DFT results

Crystal, Symmetry, Method, Remark, Result, experiment
nickel cobalt scandium fluoride (NiCoScF₇), No. 9, r2SCAN+U, -, maximum magnetic moment on an individual atom 2.61 Bohr magnetons; μ_0M_s 0.00 T; energy change from FM to the most stable non-FM ordering -9 meV per magnetic atom, -
Sc3VN4, P63/mmc, r2SCAN, -, maximum magnetic moment on an individual atom 0.70 Bohr magnetons; μ_0M_s 0.00 T; energy change from FM to the most stable non-FM ordering -20 meV per magnetic atom, -
gamma′-Ni₃Ga, -, r2SCAN, -, maximum magnetic moment on an individual atom 0.38 Bohr magnetons; μ_0M_s 0.25 T; magnitude of the spin polarization at the Fermi level 59 %; energy change from FM to the most stable non-FM ordering 29 meV per magnetic atom, "Ni3Ga (Pm-3m): saturation moment per atom 0.122 μB (doped with 1 at.% Fe; printed per Fe atom, magnetization)"
sodium manganese arsenide (NaMnAs), No. 129, r2SCAN, -, maximum magnetic moment on an individual atom 3.96 Bohr magnetons; μ_0M_s 0.00 T; energy change from FM to the most stable non-FM ordering -460.6 meV per magnetic atom, "ordered moment 4 μB (tetragonal Cu2Sb-type, powder, for Mn, neutron diffraction)"
CuAl₂O₄ (copper aluminate), No. 141, r2SCAN+U, -, maximum magnetic moment on an individual atom 0.75 Bohr magnetons; μ_0M_s 0.00 T; energy change from FM to the most stable non-FM ordering -4 meV per magnetic atom, -
AgNiPd2O6, C2/m, r2SCAN, -, maximum magnetic moment on an individual atom 0.85 Bohr magnetons; μ_0M_s 0.00 T; energy change from FM to the most stable non-FM ordering -2 meV per magnetic atom, -
scandium boride (Sc₃B), No. 47, r2SCAN, the magnetic order is undecided, maximum magnetic moment on an individual atom 0.67 Bohr magnetons; μ_0M_s 0.06 T; magnitude of the spin polarization at the Fermi level 19 %; energy change from FM to the most stable non-FM ordering -3 meV per magnetic atom, -
tantalum manganese nitride (Ta₃Mn₃N), No. 109, r2SCAN, the magnetic order is undecided, maximum magnetic moment on an individual atom 3.09 Bohr magnetons; μ_0M_s 0.32 T; magnitude of the spin polarization at the Fermi level 22 %; energy change from FM to the most stable non-FM ordering -60 meV per magnetic atom, -
intermetallic ScTiFeCo, No. 216, r2SCAN, -, maximum magnetic moment on an individual atom 1.13 Bohr magnetons; μ_0M_s 0.00 T; magnitude of the spin polarization at the Fermi level 0.00 %, -
vanadium mercury carbide (V₄HgC₂), No. 164, r2SCAN, the magnetic order is undecided, maximum magnetic moment on an individual atom 0.28 Bohr magnetons; μ_0M_s 0.06 T; magnitude of the spin polarization at the Fermi level 16 %; energy change from FM to the most stable non-FM ordering 0.0 meV per magnetic atom, -
LaCr₃(BO₃)₄ (lanthanum chromium borate), No. 155, r2SCAN+U, the magnetic order is undecided, maximum magnetic moment on an individual atom 2.43 Bohr magnetons; μ_0M_s 0.52 T; energy change from FM to the most stable non-FM ordering 0.0 meV per magnetic atom, -
copper vanadium sulfide (Cu₃VS₃), No. 44, r2SCAN+rVV10, -, maximum magnetic moment on an individual atom 1.65 Bohr magnetons; μ_0M_s 0.20 T; magnitude of the spin polarization at the Fermi level 100 %; energy change from FM to the most stable non-FM ordering 11 meV per magnetic atom, -